Calculated properties

| Compound | Space group | System | Theory | V/N [Å³ per atom] | expt. |
|---|---|---|---|---|---|
| Tl3Y2BiS6 | C2/m | - | r2SCAN+rVV10 | 26.1 | - |
| Mn3Ru2O10 | P42/mnm | - | r2SCAN+U | 10.0 | - |
| Hf7C5Cl4 | P-3m1 | - | DFT (r2SCAN) | 16.1 | - |
| MoWIrNi | Fmmm | - | MACE-MPA-0 (machine-learned potential) | 14.1 | - |
| Cr7(PO4)6 | P-1 | - | r2SCAN+U | 10.9 | - |
| AgHg3 | P-6m2 | - | DFT (r2SCAN) | 22.3 | - |
| Ti4Ge2N3 | Cmce | - | DFT (r2SCAN) | 11.9 | - |
| ordered HfRhSb0.75As0.25 | P-43m | - | LAK | 20.6 | - |
| Cu2CdO4 | I41/a | (001)-plane biaxial strain: +1.5% | hybrid DFT (HSE06) | 11.0 | - |
| Cs2PdBiSb | Amm2 | (1,1) superlattice | DFT (r2SCAN) | 41.0 | - |
| Nb4FeSi | I422 | - | DFT (r2SCAN) | 16.2 | - |
| C10H10Cl6IN2P | C2/m | - | r2SCAN+D3(BJ) | 14.6 | - |
| Ta2Ir5RuGe4 | I4/mmm | (001)-plane biaxial strain: +0.8% | DFT (PBEsol) | 14.6 | - |
| Ti3NbMo2Al4 | P1 | - | DFT (r2SCAN) | 16.0 | - |
| CsMgAgS2 | Cmme | - | MACE-MPA-0+D3(BJ) (machine-learned potential) | 27.0 | - |
| ZnCdSSe | Cm | - | DFT (PBEsol) | 23.5 | - |
| CoSe2 | C2/m | under 9 GPa | rev-vdW-DF2 | 16.2 | CoSe2 (Pa-3) at ambient pressure: volume = 16.76 Å³/atom (diffraction) |
| Mg2BC2 | I4/mmm | - | DFT (r2SCAN) | 11.5 | - |
| Sr3Ga2Ge4 | C2/m | - | DFT (r2SCAN) | 24.6 | - |
| Na2Sr6Ni | Fm-3m | - | DFT (r2SCAN) | 46.9 | - |
| TaMo5 | Cmmm | (001)-plane biaxial strain: +1% | r2SCAN+SOC | 16.2 | - |
| Ti3TaRe4 | Im-3m | - | DFT (r2SCAN) | 15.3 | - |
| Ti6Sc2N | P-3m1 | - | DFT (PBEsol) | 16.6 | - |
| Ho3Ni6Al2 | Im-3m | - | DFT (r2SCAN) | 15.6 | volume = 15.96 Å³/atom (diffraction) |